[HSE06 hybrid DFT] Ca4NiO6 (10-11) surface [R-3c, No. 167], terminated by a half-occupied layer of Ni, with O beneath, from the bulk band edges: surface ionization energy = 6.5 eV
[r2SCAN+rVV10] InSbS [C2/m, No. 12], at 300 kelvin: median speed (heat carriers along the best direction) = 1.4 km/s, median lifetime (heat carriers along the best direction) = 24 ps
[r2SCAN+rVV10] Rb3Y3NpSe8 [R-3m]: field gradient Vzz (Rb) = -4.99 ×10²¹ V/m², field gradient's asymmetry (Rb) = 0.46, quadrupole coupling size (Rb) = 16.1 MHz, highest NQR line (Rb) = 8.34 MHz, field gradient Vzz (Y) = 1.39 ×10²¹ V/m², field gradient's asymmetry (Y) = 0.11
[HSE06 + SOC] Zn0.75Mg0.25O/Zn0.9375Cd0.0625O, strained to ZnO (0001): electron barrier from the first layer into the second = -0.502 eV, calculated first layer's gap = 3.037 eV, calculated second layer's gap = 2.286 eV
[DFT-LDA] PbMg5S4Se2 [P3m1, No. 156]: calculated smallest direct gap = 1.682 eV
[r2SCAN + SOC] SrFeRhSi2 [I-4m2, No. 119]: orbital moments (spins along b, Fe) = 0.066 μB
[r2SCAN meta-GGA] Ti2AlN [P63/mmc]: lowest optical phonon at the zone centre (negative if imaginary) = 108.6 cm⁻¹
[r2SCAN+U] monoclinic NaNiO2: shear modulus = 80.6 GPa, Young's modulus = 199 GPa, Poisson ratio = 0.24, density = 4.80 g/cm³, hydrostatic bulk modulus = 123 GPa, universal anisotropy index = 0.40 [observed: density = 4.72 g/cm³ (monoclinic low-temperature form), bulk modulus = 119.6 GPa (monoclinic Jahn-Teller distorted layered, 290 K, high-pressure neutron powder diffraction)]
[r2SCAN with HSE06 band edges] SrGeTeO6 [P312, No. 149], Te self-interstitial (Te(i)) (remark: further charges may be stable): emission width at 300 K (electron capture at charge +3) = 0.63 eV
[r2SCAN+rVV10] In0.8Hf0.2O1.6 glass (remark: a learned potential made the glass; this method failed its lab check; its conductivities tend to be low): Allen-Feldman thermal conductivity at 300 K = 0.784 W/(m K), thermal diffusivity at 300 K = 0.317 mm²/s
[r2SCAN+rVV10 with HSE06 band edges] Ag2SnTe2S [Cmc21], Ag vacancy, in the growth that favours it most: formation energy with Fermi level at valence band top (charge 0) = 0.57 eV, formation energy with Fermi level at valence band top (charge -1) = 0.63 eV
[DFT (PBEsol)] Mn2Au4Cu3 [C2/m, No. 12]: net magnetic moment = 0.9 μB per atom
[r2SCAN meta-GGA] Co2NiCu2 (10-11) surface [R-3m, No. 166], 6.4 Å slab: surface energy = 2.3 J/m²
[HSE06 hybrid DFT] BaH2TeO2F4 (100) surface [Pmn21, No. 31], 4.1 Å slab: surface energy = 0.2 J/m²
[r2SCAN meta-GGA] La8CoRhIr2 [P2/m, No. 10]: states at the Fermi level = 0.72 per eV per atom
[r2SCAN meta-GGA] FePd6Au5 [Cmmm, No. 65]: mean Bader charge (Fe) = 0.94 e, mean Bader charge (Pd) = -0.03 e, mean Bader charge (Au) = -0.16 e